DFT results

formula  space group  system  functional  result  experimental value
Be3HgS4  P-43m  -  DFT (PBEsol)  ε$_{∞}$ (isotropic average) 6.463; directionally averaged linear coefficient of thermal expansion (CTE) at 300 K 6.731 ppm/°C; thermodynamic Grüneisen parameter γ$_{th}$ at 300 K 0.869; heat capacity C$_{p}$ at 300 K 161.60 J/(mol K); entropy at 298.15 K 176.80 J/(mol K); mean long-wavelength refractive index 2.542  -
cubic PZr  -  at: L  r2SCAN, harmonic, at constant volume  isochoric heat capacity at 298 K from r2SCAN harmonic lattice dynamics 44.6 J/(mol K)  -
Li$_{2}$MgTl  #225  -  PET-OMAD-S (machine-learned potential)  softest optical mode frequency at q = 0 (negative if unstable) 132.2 cm-1; directionally averaged linear coefficient of thermal expansion (CTE) at 300 K 33.67 ppm/°C; thermodynamic Grüneisen parameter γ$_{th}$ at 300 K 1.560; heat capacity C$_{p}$ at 300 K 94.32 J/(mol K); entropy at 298.15 K 130.92 J/(mol K)  -
α-F$_{2}$HK  #140  -  PET-OMAD-S (machine-learned potential)  softest optical mode frequency at q = 0 (negative if unstable) 85.14 cm-1; directionally averaged linear coefficient of thermal expansion (CTE) at 300 K 43.90 ppm/°C; linear thermal expansion coefficient perpendicular to the c axis at 300 K 43.68 ppm/°C; CTE ∥ c at 300 K 44.34 ppm/°C; thermodynamic Grüneisen parameter γ$_{th}$ at 300 K 1.665; heat capacity C$_{p}$ at 300 K 74.96 J/(mol K)  heat capacity 76.82 J/(mol K) (tetragonal, 298 K)
TaW$_{3}$  #65  -  DFT (PBEsol)  softest optical mode frequency at q = 0 (negative if unstable) 96.08 cm-1; directionally averaged linear coefficient of thermal expansion (CTE) at 300 K 4.603 ppm/°C; thermodynamic Grüneisen parameter γ$_{th}$ at 300 K 1.643; heat capacity C$_{p}$ at 300 K 96.64 J/(mol K); entropy at 298.15 K 132.84 J/(mol K)  -
Ag$_{4}$BiMg$_{4}$Sb$_{3}$  #215  -  PET-OMAD-S (machine-learned potential)  directionally averaged linear coefficient of thermal expansion (CTE) at 300 K 20.24 ppm/°C; thermodynamic Grüneisen parameter γ$_{th}$ at 300 K 2.095; heat capacity C$_{p}$ at 300 K 300.1 J/(mol K); entropy at 298.15 K 496.7 J/(mol K)  -
cristobalite-like BO$_{4}$P  -  -  DFT (PBEsol)  softest optical mode frequency at q = 0 (negative if unstable) 223.1 cm-1; directionally averaged linear coefficient of thermal expansion (CTE) at 300 K 7.263 ppm/°C; linear thermal expansion coefficient perpendicular to the c axis at 300 K 12.10 ppm/°C; thermodynamic Grüneisen parameter γ$_{th}$ at 300 K 0.552; heat capacity C$_{p}$ at 300 K 79.74 J/(mol K); entropy at 298.15 K 64.38 J/(mol K)  linear thermal expansion coefficient 9.4 10⁻⁶/K (powder, 298 to 1173 K, high-temperature X-ray diffraction), linear thermal expansion coefficient 12.9 10⁻⁶/K (powder, in the basal plane, 298 to 1173 K, high-temperature X-ray diffraction)
body-centered cubic Rb  -  at 2 GPa  DFT (PBEsol)  heat capacity C$_{p}$ at 300 K 25.87 J/(mol K); entropy at 298.15 K 65.34 J/(mol K)  Rb (Im-3m) at ambient pressure: heat capacity 30.8 J/(mol K) (293 K); Rb (cubic, Im-3m) at ambient pressure: standard entropy 77 J/(mol K) (298 K)